formula & space group & system & functional & remark & result & measured \\
\hline
Bi$_{2}$OS$_{2}$ & P4/nmm, no. 129 & - & rVV10 & - & average volume per atom 22.8 Å^3/atom & - \\
NbRh$_{5}$Si & P4/mmm, no. 123 & - & DFT-r2SCAN & - & ħω_p (intraband, unscreened) 5.01 eV; energy of the lowest plasmon mode 22.38 eV; opaque-surface solar absorptance α$_{sol}$ 39 %; luminous transmittance of a 10 nm thick film 14 %; hyperbolic spectral bandwidth Δ(ħω) 0.00 eV; absorptive part ε$_{2}$ of the interband dielectric function averaged from 800 to 2500 nm 39 & - \\
LaAu$_{8}$Bi$_{3}$ & R3m, no. 160 & - & DFT-r2SCAN & - & EFG V$_{zz}$ (La) -1.96 ×10²¹ V/m²; quadrupole asymmetry parameter for lanthanum 0.00; unsigned quadrupole coupling constant (QCC) of La 9.76 MHz; highest nuclear quadrupole resonance frequency of lanthanum 2.09 MHz & - \\
YRu$_{2}$Zn$_{2}$C & P4/mmm, no. 123 & - & DFT-PBEsol & - & minimum optical phonon frequency ω$_{min}$ at the Γ point (imaginary modes negative) 117.9 cm-1 & - \\
Rb$_{2}$NiF$_{6}$ & Fm-3m, no. 225 & - & r2SCAN+U & - & average volume per atom 16.5 Å^3/atom & volume 16.83 Å³/atom (diffraction) \\
Pm-3m HoMg(110) on Pnma YScO3(100) & - & - & r2SCAN+rVV10 & - & shortest nearest-neighbor distance across the interface 2.13 Å; interface dipole potential step ΔV 1.16 eV & - \\
MgPdAg14 & Amm2 & - & DFT-r2SCAN & - & average volume per atom 17.1 Å^3/atom & - \\
NaTlIn$_{2}$Br$_{8}$ & R32, no. 155 & - & r2SCAN+rVV10 & - & electron effective mass m$_{n}$* (density of states) 0.67 m₀; conduction-band effective DOS at 300 K 1.4e+19 per cm³; ΔE to next CB 0.37 eV; hole effective mass 2.5 m₀; valence band DOS mass 2.9 m₀; effective density of states in the valence band at 300 K 1.3e+20 per cm³ & - \\
Ca$_{8}$Mg$_{2}$Au & C2/m, no. 12 & - & DFT-r2SCAN & - & C$_{abs}$/V of a small sphere in water (400–700 nm) 59 μm²/μm³; C$_{abs}$/V of a small sphere in water (700–1350 nm) 5.7 μm²/μm³ & - \\
Hf2N2Se & P63/mmc & interstitial Hf & r2SCAN with HSE06 band edges & further charges may be stable & photoluminescence linewidth at 300 K for recombination of a conduction-band electron with the defect in charge state +4 0.35 eV & - \\
double perovskite Nd$_{2}$CoMnO$_{6}$ & - & - & r2SCAN+U & - & electron effective mass m$_{n}$* (density of states) 2.2 m₀; conduction-band effective DOS at 300 K 8.1e+19 per cm³; energy separation to the next conduction band of the same spin 0.00 eV; spin splitting between the conduction band edges 0.90 eV; hole effective mass 1.9 m₀; valence band DOS mass 2.6 m₀ & - \\
Ba2MgZn4Al3 & P-4m2 & - & DFT-r2SCAN & - & stiffness matrix element C$_{11}$ 96.8 GPa; stiffness matrix element C$_{13}$ 35.1 GPa; stiffness matrix element C$_{33}$ 71.4 GPa; stiffness matrix element C$_{44}$ 32.7 GPa; stiffness matrix element C$_{66}$ 23.3 GPa & - \\
BiSbTe2S & R3m & - & r2SCAN+rVV10 and r2SCAN & - & Tr(ε$_{∞}$)/3 20.49 & - \\
CoZr$_{3}$S$_{6}$ & R-3, no. 148 & - & r2SCAN+SOC & - & Co orbital moment for magnetization along the c axis 0.081 Bohr magnetons; Co orbital magnetic moment (spin quantization axis along a) 0.067 Bohr magnetons & - \\
4H-SiC & P63mc & Ge on Si's site next to a vacancy of Si & DFT-HSE06 & Ge_Si–v_Si(+1) can rearrange into a lower defect; Ge_Si–v_Si(0) can rearrange into a lower defect; Ge_Si–v_Si can rearrange into a lower defect; at or just beyond a band edge in HSE06 & ε(0/+) − E$_{v}$ 0.01 eV; E$_{c}$ − ε(0/+) 3.13 eV & - \\
Sr$_{2}$SnSe$_{4}$ & P2$_{1}$/m, no. 11 & - & r2SCAN+rVV10 shifted to the HSE06 gap & - & n (λ = 589 nm, E at 4° to a) 2.56; refractive index at 589 nm for light polarized nearly perpendicular to the ab plane 2.60; real part of the refractive index for E ∥ b at 589 nm 2.68 & - \\